Calculated properties

formula & space group & case & functional & remark & result & lab value \\
\hline
Ca$_{3}$Zn$_{9}$Si$_{2}$ & No. 71 & - & r²SCAN & - & main component V$_{zz}$ of the EFG tensor at Si 1.92 ×10²¹ V/m²; silicon electric field gradient (EFG) asymmetry parameter 0.08 & - \\
Na$_{3}$PaZr$_{2}$Se$_{6}$ & No. 2 & - & r²SCAN & - & total DOS at the Fermi energy calculated with SOC 0.27 per eV per atom & - \\
Au$_{2}$CdGeS$_{4}$ & No. 31 & (100) in-plane biaxial strain of +1.6% & HSE & - & computed minimum direct energy gap 2.334 eV & - \\
MnPtGeO$_{6}$ & No. 163 & - & r²SCAN+U & - & density 7.97 g/cm^3 & - \\
Cs$_{2}$Te$_{2}$(100) slab & No. 55 & - & r²SCAN+rVV10 & - & surface energy per unit area 0.2 J/m2 & - \\
K$_{4}$MgW$_{3}$O$_{12}$(001) slab & No. 2 & terminated by a half-occupied layer of K over O, from the bulk band edges & HSE & - & CBM depth below vacuum 0.3 eV & - \\
aluminum monotelluride (AlTe) & No. 194 & electrons as charge carriers & HSE06+SOC & - & peak τ-scaled power factor σS²/τ at room temperature 20 ×10¹⁰ W/(m K² s); peak τ-scaled power factor σS²/τ at 600 K 48 ×10¹⁰ W/(m K² s); peak τ-scaled power factor σS²/τ at 900 K 77 ×10¹⁰ W/(m K² s) & - \\
ordered Mg$_{0.8}$Cd$_{0.2}$S & No. 119 & Cd-on-Mg antisite defect, atomic position 4e: 0, 0, 0.2 & r²SCAN with HSE06 band edges & - & number of unpaired electrons (q = +1) 1; number of unpaired electrons (q = 0) 0.00 & - \\
Pu$_{4}$ZrO$_{10}$ & No. 166 & - & r²SCAN & - & hole effective mass m$_{h}$* in the (001) plane 6.0 m₀ & - \\
ordered Cd$_{0.5}$Zn$_{0.5}$S & No. 33 & - & r²SCAN & - & convex hull distance ΔE$_{hull}$ 6 meV per atom; cohesive energy 3.00 eV per atom; density 4.51 g/cm^3 & - \\
Ca11GaSb9 & Iba2 & - & r²SCAN+rVV10 & - & main component V$_{zz}$ of the EFG tensor at Ga -3.26 ×10²¹ V/m²; gallium electric field gradient (EFG) asymmetry parameter 0.97; Ga quadrupolar coupling constant C$_{Q}$ (absolute value) 13.5 MHz; max. NQR freq. (Ga) 7.71 MHz & - \\
thallium indium disulfide-III & - & - & r²SCAN & - & bulk modulus divided by modulus of rigidity 2.12; longitudinal speed of sound 3.63 km s⁻¹; transverse speed of sound 1.95 km s⁻¹; average sound speed v$_{avg}$ 2.18 km s⁻¹; Debye temperature θ$_{D}$ 225 K; minimum lattice thermal conductivity κ$_{min}$ 0.50 W/m·K & - \\
ScIn5 & Cmmm & - & r²SCAN & - & Sc 3d contribution to N(E$_{F}$) in states per eV per Sc atom 0.97; In 5s contribution to N(E$_{F}$) in states per eV per In atom 0.11; In 5p contribution to N(E$_{F}$) in states per eV per In atom 0.29 & - \\
Y$_{3}$PdPt$_{8}$ & No. 160 & - & r²SCAN & - & total DOS at the Fermi energy calculated with SOC 0.76 per eV per atom & - \\
Cd5ZnSe6 & P3m1 & - & optB88-vdW & - & computed minimum direct energy gap 0.614 eV & - \\
YSI & No. 59 & - & r²SCAN+rVV10 & - & convex hull distance ΔE$_{hull}$ 0.0 meV per atom; cohesive energy 5.04 eV per atom; density 4.03 g/cm^3; formation enthalpy with spin-orbit coupling -2.071 eV per atom & YSI (hexagonal): density = 4.03 g/cm³ (X-ray density) \\
AgBiTeSe & No. 186 & - & r²SCAN+rVV10 & - & band center ε_5s − E$_{VBM}$ of occupied Te states -10.78 eV; n(Te 5p) per atom summed over filled states 4.6; band center ε_5p − E$_{VBM}$ of occupied Te states -2.22 eV; n(Se 4p) per atom summed over filled states 4.6; band center ε_4p − E$_{VBM}$ of occupied Se states -2.57 eV & - \\
indium(I) bromide (InBr) & No. 63 & - & r²SCAN+rVV10 shifted to the HSE06 gap & - & index of refraction for a-polarized light (589 nm) 2.87; refractive index for 589 nm light polarised parallel to the b-axis 3.16; refractive index n$_{c}$ at 589 nm 3.39 & - \\
SrPt$_{2}$Al$_{2}$ & No. 129 & - & r²SCAN & - & reflectivity at 450 nm 59 %; reflectivity at 550 nm 66 %; reflectivity at 633 nm 69 %; reflectivity at 650 nm 69 % & - \\
Zr$_{2}$FeAl$_{3}$ & No. 166 & - & r²SCAN & - & on-site magnetic moment m_Zr -0.28 Bohr magnetons; on-site magnetic moment m_Fe 2.60 Bohr magnetons & - \\
Al$_{3}$As$_{2}$Sb & No. 157 & - & PET-OMat-S+D3(BJ) (machine-learned potential) & - & formation enthalpy -0.3 eV per atom & - \\
orpiment (As2S3) & P21/c & Cl on S's site, site 4e at 0.06 0.71 0.12 & r²SCAN+rVV10 with HSE06 band edges & - & ZPL for capture of a valence-band hole (initial charge state 0) 1.44 eV; E$_{rel}$ (h⁺ capture at q = 0) 0.68 eV; average phonon energy for hole capture in charge state 0 16 meV; lower bound on the electron–phonon coupling strength (Huang–Rhys S) for hole capture at defect charge 0 42.2; classical energy barrier for hole capture by multiphonon emission at charge 0 0.21 eV; E$_{em}$ (radiative h⁺ capture, initial charge 0) 0.76 eV & - \\
ordered Hg$_{0.2}$Zn$_{0.8}$S$_{0.4}$Te$_{0.6}$(010) slab & No. 8 & d$_{slab}$ = 6.2 Å & vdW-DF3-opt1 & doubtful: it includes the strain energy of another functional's geometry & surface energy per unit area 0.4 J/m2 & - \\
Li$_{3}$Y$_{3}$HfSe$_{8}$ & No. 166 & - & r²SCAN & - & computed smallest valence-to-conduction band separation at the same k-point 1.70 eV; computed E$_{gap}$ with SO coupling 1.57 eV & - \\
V$_{3}$Fe$_{4}$ & No. 139 & - & MACE-MPA-0 (machine-learned potential) & - & lowest zone-center optical phonon frequency (negative if imaginary) 102.9 cm^-1 & - \\
Hf$_{2}$Pt$_{3}$SSe$_{9}$ & No. 8 & - & rev-vdW-DF2 & doubtful: the gap is so narrow that the bands may be inverted & CBM effective mass 0.66 m₀ & - \\
Na3Ca3AlP4 & P63mc & - & r²SCAN & - & length of lattice vector a 9.158 Å; c-axis lattice parameter 7.024 Å & a = 9.165, c = 7.027 Å (200 K, diffraction) \\
SrCuScS$_{3}$ & No. 63 & Zr substituting for Sc, optimal growth conditions for forming the defect & r²SCAN with HSE06 band edges & further charges may be stable & E$_{form}$ (E$_{F}$ at midgap) -0.14 eV & - \\
Ca$_{3}$C$_{3}$Se & No. 187 & - & r²SCAN & - & per-axis rms displacement of Ca atoms from equilibrium at 298 K 0.107 Å; per-axis rms displacement of C atoms from equilibrium at 298 K 0.107 Å; per-axis rms displacement of Se atoms from equilibrium at 298 K 0.093 Å & - \\
Mo$_{7}$C$_{2}$ & No. 139 & - & r²SCAN & - & formation enthalpy 0.1 eV per atom & - \\
IrSb$_{2}$ & No. 14 & hole transport & HSE06+SOC & - & Seebeck coefficient α for a doping density of 1e+18/cm³ at 900 K 291 μV K⁻¹; Seebeck coefficient α for a doping density of 1e+19/cm³ at 900 K 438 μV K⁻¹; Seebeck coefficient α for a doping density of 1e+20/cm³ at 900 K 266 μV K⁻¹; Seebeck coefficient α for a doping density of 1e+21/cm³ at 900 K 113 μV K⁻¹ & - \\
lithium neodymium tetraphosphate (LiNdP$_{4}$O$_{12}$) & No. 15 & - & r²SCAN & - & energy spacing of the two uppermost valence bands 0.00 eV & - \\